First-principles data

Calculations on C₆Fe₈₆Hf₈ metallic glass with DFT-r2SCAN (remark: a learned potential made the glass) yield a material density of 8.44 g/cm3.
With r2SCAN+U, we obtain for monoclinic TlV₄O₈ in Cm, no. 8 an energy above the convex hull of 2 meV per atom, a D_calc of 6.01 g/cm3 and a spin-orbit-corrected formation energy per atom of -2.308 eV atom⁻¹.
With DFT-r2SCAN, we obtain for tetragonal aluminum antimonate in I4₁md, no. 109 a peak electromechanical coupling k² of the shear thickness mode of 0.0 %, a maximum e31,f of a clamped film of 0.05 C/m² and a maximum harvesting FOM (e31,f)²/(ε_0ε_r) of 0.04 GPa.
Calculations on cubic magnesia in Pm3̄m, no. 221 with r2SCAN0 yield a formation enthalpy of -2.2 eV atom⁻¹. Experimentally, MgO (Fm-3m) has a formation enthalpy of -601.7 kJ/mol (298 K, Kubaschewski thermochemical tables).
With DFT-r2SCAN, we obtain for monoclinic Zr₄HfWN₆ in C2/m, no. 12 a formation enthalpy of -1.4 eV atom⁻¹.
Calculations on monoclinic KNa₂TlBrCl₃ in Pm, no. 6 (+1.5% isotropic strain within the (001) plane) with SevenNet-0 (machine-learned potential) yield a lowest zone-center optical phonon frequency (negative if imaginary) of 41.92 1/cm.
Calculations on tetragonal NbCoGa₂ in P4/mmm, no. 123 with WC yield a net magnetic moment μ of 0.1 μB per atom.
Calculations on orthorhombic copper germanate with r2SCAN shifted to the HSE06 gap yield an optical absorption edge at 1 μm⁻¹ (direct transitions only) of 3.98 eV, a calculated E_onset − Eg of 0.03 eV, an optical absorption edge at 10 μm⁻¹ (direct transitions only) of 4.01 eV, a direct absorption coefficient at 589 nm of 0.00 per μm and a photovoltaic efficiency limit of a 0.5 μm film from direct optical transitions of 0.0 %.
Calculations on spinel magnesium thioaluminate (300 K) with DFT-r2SCAN yield a cubic force at classical thermal amplitudes (% of harmonic) of 16, a percentage contribution of four-phonon processes to the scattering of heat-carrying phonons of 4 and a wave-like tunneling share of κL in percent of 6.
With DFT-r2SCAN, we obtain for orthorhombic Nb₆W₅Mo in Immm, no. 71 a rigidity modulus of 77.7 GPa, a modulus of elasticity in tension of 210 GPa, a ν of 0.35, a D_calc of 13 g/cm3, a K of 241 GPa and a universal anisotropy index A^U of 0.45.
With DFT-r2SCAN, we obtain for orthorhombic MnCoP in Pnma, no. 62 a maximum atomic magnetic moment μ_max of 3.14 μB, a magnitude of the spin polarisation of the Fermi-level density of states of 48 % and a magnetic energy difference ΔE = E_other − EFM (lowest-energy other order) of 50 meV per magnetic atom.
Calculations on orthorhombic Nb₂Ru₃Pd₃ in Pmmm, no. 47 with DFT-r2SCAN yield a rigidity modulus of 129 GPa, a modulus of elasticity in tension of 331 GPa, a ν of 0.28, a D_calc of 11.3 g/cm3, a K of 253 GPa and a universal anisotropy index A^U of 0.55.
With r2SCAN+rVV10, we obtain for a TiSi₂(021) (Cmcm)/YAlO₃(001) junction (remark: this method failed a lab check: work of separation) an ideal work of separation (W_sep) of 1.36 J m⁻².
Calculations on trigonal Pa₃TeI₇ in P3m1, no. 156 with r2SCAN+rVV10 yield a net magnetic moment μ of 0.5 μB per atom.
Calculations on trigonal RaMgPH in P3m1, no. 156 (+1% isotropic strain within the (0001) plane) with PET-MAD-S 1.6+D3(BJ) (machine-learned potential) yield a strain energy per atom of 1.093 meV per atom and an average of the two in-plane principal stresses (tension taken as positive) of 0.737 GPa.
Calculations on orthorhombic BaPbTi₂O₆ in Amm2, no. 38 with DFT-PBEsol (remark: doubtful) yield a longest Ti–X distance (X = first-shell neighbor) of 2.143 Å.
Calculations on Pt2Mo-type VNi2 in Immm with DFT-r2SCAN yield a rigidity modulus of 94.6 GPa, a modulus of elasticity in tension of 250 GPa, a ν of 0.32, a D_calc of 8.39 g/cm3, a K of 235 GPa and a universal anisotropy index A^U of 1.8.
With DFT-r2SCAN, we obtain for tetragonal Mn₂CoInC in P4/mmm, no. 123 a 5p orbital population per In atom (occupied states) of 2.7, an occupied In 5p band centre relative to EF of -3.56 eV, a 2p orbital population per C atom (occupied states) of 3.6 and an occupied C 2p band centre relative to EF of -4.97 eV.
With DFT-r2SCAN, we obtain for orthorhombic Ba₂SrGa₂Sn₂ in Immm, no. 71 a width of the photon-energy range with hyperbolic dispersion of 0.22 eV and an average imaginary part of the interband relative permittivity (800–2500 nm) of 11.
Calculations on a V_N center in monoclinic ordered Ga₀.₇₅Al₀.₂₅N in Cm, no. 8 (site at 0.44 0 0.77, multiplicity 2, Wyckoff letter a) with DD-RSH-CAM yield a trap level Et − Ev (2+/3+) of 0.80 eV, a trap depth Ec − Et (2+/3+) of 3.47 eV, a trap level Et − Ev (+/2+) of 0.85 eV, a trap depth Ec − Et (+/2+) of 3.41 eV, a trap level Et − Ev (0/+) of 3.75 eV and a trap depth Ec − Et (0/+) of 0.51 eV.
With HSE12s, we obtain for cubic TiCu₃ in Pm3̄m, no. 221 (remark: doubtful; without LO-TO splitting) an ω_max(Γ) of 236 1/cm.
Calculations on tetragonal RbK₂AgO₂ in I4/mmm, no. 139 with DFT-PBEsol yield a volume of 23 A^3/atom.
Calculations on trigonal Nb₅Mo₄ in P3̄m1, no. 164 with r2SCAN+SOC yield a D(E) averaged from about 0.2 eV below to about 0.2 eV above EF of 0.622 states/eV per atom.
With r2SCAN+rVV10, we obtain for monoclinic HfRe₂S₃Se₂Te in Cm, no. 8 a shortest Re–neighbor distance in the first coordination shell of 2.355 Å and a longest Re–X distance (X = first-shell neighbor) of 2.678 Å.